Calculated properties

formula  space group  system  functional  remark  result  experiment
ThOSe  P4/nmm  F on Se's site  DD-RSH-CAM  -  ε(1+/0) − E_v 1.76 eV; E_c − ε(1+/0) 0.01 eV  -
Y2NiPd  P21/m  -  r2SCAN  -  bulk modulus 84 GPa  -
rhombohedral Rh3Fe2CuS8  R3m  calculated at 300 K  r2SCAN  -  κ_L ∥ a (within one 100 nm grain) 4.8 W/(m K); lattice contribution to the thermal conductivity along b within one grain of size 100 nm 4.8 W/(m K); c-axis κ_ph within one 100 nm crystallite 3.2 W/(m K)  -
monoclinic InNiBa  P21/m  -  r²SCAN+rVV10  -  main component V_zz of the EFG tensor at Ba -2.80 ×10²¹ V/m²; η of the EFG at Ba 0.61; absolute value of the nuclear quadrupole coupling constant of barium 16.0 MHz; highest-frequency Ba NQR line 8.48 MHz; main component V_zz of the EFG tensor at Ni 4.19 ×10²¹ V/m²; η of the EFG at Ni 0.34  -
orthorhombic Al6CuPd5  Cmmm  -  r2SCAN  -  visible light transmission (VLT) through a 10 nm film 61 %; hyperbolic window width 0.00 eV; mean interband ε″ (800–2500 nm) 17  -
tetragonal Zn5RuSc  P4/mmm  -  LAK  -  electronic DOS in a window of about ±0.2 eV centered on the Fermi energy 0.550 states/eV per atom  -
trigonal FeBaTeO6  P312  -  r²SCAN+U  Force constants that were fitted to randomly displaced supercells do give a clearly imaginary mode, which these waves may have missed  c_V(298 K) 0.409 kJ/(kg K)  -
Na2NiH6  Fm-3m  reaction: emptying_H2  the RPA on a reaction (on r²SCAN's orbitals)  -  mean ΔE_RPA for complete H2 loss 0.50 eV per molecule  -
Zr54Ta21Y14Si11 glass  -  -  r2SCAN  a learned potential made the glass  mass per unit volume 7.629 g/cc; average number of nearest neighbors per atom 12.057; mean bond length 3.164 Å; energy of formation from the elements -0.023 eV/atom  -
trigonal Al2CaC2  P-3m1  (0001) biaxial strain, ε = -2.4%  r2SCAN  -  volume per atom 12.5 Å³/atom  -
tetragonal Co2TaTi  P4/mmm  -  r2SCAN  -  ħω_p 4.02 eV; Fermi velocity v_F (rms) 3.50 ×10⁵ m/s; product of resistivity and mean free path 12.7 ×10⁻¹⁶ Ω m²; lowest plasma frequency ω_p 3.95 eV; maximum plasma frequency 4.06 eV; best-axis ρλ 12.2 ×10⁻¹⁶ Ω m²  -
rhombohedral As2O3  R3m  -  rVV10  doubtful: it relaxed to a cell whose proportions differ from the given one's by over 8%  volume per atom 18.0 Å³/atom  As2O3 (P21/c): volume = 16.25 Å³/atom (100 K, diffraction)
orthorhombic CrSr2O4  Pnma  -  r²SCAN+U  -  Cr 3d orbital occupancy per atom 4.0; occupied Cr 3d band centre relative to the VBM -3.89 eV; O 2p orbital occupancy per atom 5.1; occupied O 2p band centre relative to the VBM -3.78 eV  -
tetragonal Fe2YB2 (001)  I4/mmm  top layer a half layer of Y, then B  r2SCAN  -  site-projected magnetic moment of the outermost Fe atoms 1.57 μ_B  -
olivine-type ZnLi2I4  -  -  r²SCAN+rVV10  -  main component V_zz of the EFG tensor at Zn -0.76 ×10²¹ V/m²; η of the EFG at Zn 0.14; absolute value of the nuclear quadrupole coupling constant of zinc 2.24 MHz; highest-frequency Zn NQR line 0.669 MHz  -
monoclinic OsK2Cs3O6  C2/m  -  r2SCAN  -  magnetic moment at the Os site 0.43 μ_B  -